Calculated properties

PtSnTe in P2₁3 was studied in r²SCAN, where its net moment equals 0.00 μB/atom.

Cs₃Pu₂Cl₈ in P1̄ was studied in r2SCAN+rVV10, where its sizes of spin moments (with spin-orbit coupling, Pu) equals 4.92 μB and its net spin moment (with spin-orbit coupling) equals 10.73 μB per formula unit.

CaZn₃F₈ in Cm was studied in r²SCAN, where its energy above hull equals 58 meV/atom, its cohesive energy equals 4.07 eV/atom and its density equals 4.11 g/cm³.

Within r²SCAN, TiRh5Ga4 in P4/mmm is found to have an elastic constant (C11) of 340 GPa, an elastic constant (C12) of 125 GPa, an elastic constant (C13) of 166 GPa, an elastic constant (C33) of 304 GPa, an elastic constant (C44) of 85.5 GPa and an elastic constant (C66) of 79.0 GPa.

Within r²SCAN, the (110) surface of LaNi4Pt in F-43m (remark: on (110), with the saddle 0.75 eV below the gas) is found to have a barrier to splitting gaseous H2O in r2SCAN of 0.00 eV.

Ra₂InRuO₆ in Fm3̄m was studied in r²SCAN, where its mean electron mass equals 2.50 m_e.

Li₄P₃ in Pnma was studied in r²SCAN, where its permittivity at 633 nm (ε1) equals 7.6 and its permittivity at 633 nm (ε2) equals 7.4.

Ti₃TaFe₂ in P4/mmm was studied in r2SCAN with spin–orbit coupling, where its orbital moments (spins along a, Ta) equals 0.001 μB.

Within r2SCAN+rVV10 shifted to the HSE06 gap, CsGdMgSe₃ in Cmcm is found to have a refractive index at long wavelengths of 2.19, an electronic permittivity of 4.79, a refractive index at 589 nm of 2.30, a birefringence at long wavelengths of 0.097, a birefringence at 589 nm of 0.130 and a Abbe number of 14.

Within r2SCAN+rVV10 with HSE06 band edges, Br replacing Te in Al₂Te₅ in C2/m (Wyckoff 4i, x = 0.41, y = 0, z = 0.12, growth conditions giving the defect its lowest formation energy) (remark: further charges may be stable) is found to have a formation energy with Fermi level in mid gap of 0.59 eV.

Within HSE06 with spin–orbit coupling, the InₓAl₁₋ₓN (x = 0.125)–AlₓGa₁₋ₓN (x = 0.5) heterointerface on GaN(0001) (remark: this method failed a lab check: barrier for holes) is found to have a hole barrier from the first layer into the second of -0.161 eV.

Within r²SCAN, ZrNbRe₂ in P4/mmm (shear strain of +1.12% between the [100] and [001] directions) is found to have a mean distance to the nearest neighbour of 2.776 Å, a shortest distance from Zr to its first shell of neighbours of 2.838 Å and a longest distance from Zr to its first shell of neighbours of 2.860 Å.

Within r²SCAN, BaMgIrZn2 in P4/mmm is found to have a reflectance (450 nm) of 36 %, a reflectance (550 nm) of 33 %, a reflectance (633 nm) of 29 % and a reflectance (650 nm) of 28 %.

Within HISS+SOC, Cu₆MgAl in Fm3̄m is found to have a lowest optical phonon at the zone centre (negative if imaginary) of 84.64 cm⁻¹.

Within r²SCAN, Zr₂B in Cmcm is found to have an elastic constant (C44) of 85.5 GPa, an elastic constant (C55) of 89.6 GPa and an elastic constant (C66) of 87.1 GPa.

Within r2SCAN+rVV10, C₃₆H₂₈N₂NiO₂ in P1̄ is found to have a field gradient Vzz (N) of 3.37 ×10²¹ V/m², a field gradient's asymmetry (N) of 0.74, a quadrupole coupling size (N) of 1.67 MHz, a highest NQR line (N) of 1.56 MHz, a field gradient Vzz (Ni) of -15.5 ×10²¹ V/m² and a field gradient's asymmetry (Ni) of 0.52.

Within r2SCAN+rVV10, C₂₄H₁₈CuN₂O₈ in P1̄ is found to have a bulk over shear modulus of 2.52, a longitudinal sound speed of 4.23 km/s, a transverse sound speed of 2.16 km/s, a mean sound speed of 2.42 km/s, a Debye temperature of 331 K and a minimum lattice thermal conductivity of 1.0 W/(m K).

Within r²SCAN, indium orthophosphate in I4₁/amd is found to have an energy above hull of 38 meV/atom, a cohesive energy of 5.07 eV/atom and a density of 5.28 g/cm³. When InPO4 (orthorhombic, Cmcm) is measured, the density is 4.9 g/cm³ (298 K).

Ca₁₀Ge₁₆B₆O₅₁ in Pba2 was studied in r²SCAN, where its energy of formation equals -2.43 eV/atom.

Within r²SCAN, WCrB2 in Amm2 is found to have an interband ε2 (3 eV) of 14 and an interband ε2 (5 eV) of 12.

Within r²SCAN, BaCaHg₂F₈ in I4̄m2 is found to have an energy of formation of -2.88 eV/atom.

NiTi₂S₄ in Cm was studied in r²SCAN, where its plasma frequency equals 0.63 eV, its rms Fermi velocity equals 1.97 ×10⁵ m/s, its resistivity times mean free path equals 277 ×10⁻¹⁶ Ω m², its lowest plasma frequency equals 0.45 eV, its highest plasma frequency equals 0.76 eV and its resistivity times mean free path along best axis equals 206 ×10⁻¹⁶ Ω m².

SnH₂I₂ in C2/m was studied in r2SCAN+rVV10 shifted to the HSE06 gap, where its refractive index at long wavelengths equals 2.19, its electronic permittivity equals 4.78, its refractive index at 589 nm equals 2.37, its birefringence at long wavelengths equals 0.223, its birefringence at 589 nm equals 0.303 and its onset of direct absorption at 1 per μm equals 2.69 eV.

Within r²SCAN, SrFe₂Al₉ in P6/mmm is found to have a log moment slope with log volume of 3.12 and a hydrostatic bulk modulus of 81.0 GPa.

Rb₂ZnGeSe₄ in P4/nbm was studied in HSE, where its volume equals 29.1 Å³/atom.

Within rSCAN, TaPt₄S₆Se₄ in P3m1 is found to have a density of states within about 0.4 eV of the Fermi level of 0.210 states/eV per atom.

Within GGA-PBEsol, a Ni₄GeTe₂(0001) slab in R3̄m (spin-restricted) is found to have a work function of 4.45 eV.

Within HSE, CaV₂O₄ in C222₁ is found to have a sizes of the largest moments within atomic spheres (V) of 1.47 μB. As measured, CaV2O4 (antiferromagnetic low-temperature phase, P21/c) has an ordered moment of 1.06 μB (for V, neutron powder diffraction).

Within r2SCAN+rVV10, Cs3LaTb2Te6 in C2/m is found to have an energy of formation of -1.70 eV/atom.

Within r²SCAN, Zr6CO in P-31c is found to have a field gradient Vzz (O) of -0.06 ×10²¹ V/m², a field gradient's asymmetry (O) of 0.00, a quadrupole coupling size (O) of 0.037 MHz and a highest NQR line (O) of 0.011 MHz.

Within HSE, Hf2AuSb3 in P-4m2 is found to have a theoretical band gap with spin-orbit coupling of 0.00 eV.

Within r²SCAN, Na2SnO3 in C2/c is found to have a rms displacement at 298 K (O, a) of 0.074 Å, a rms displacement at 298 K (O, b) of 0.074 Å and a rms displacement at 298 K (O, c) of 0.077 Å.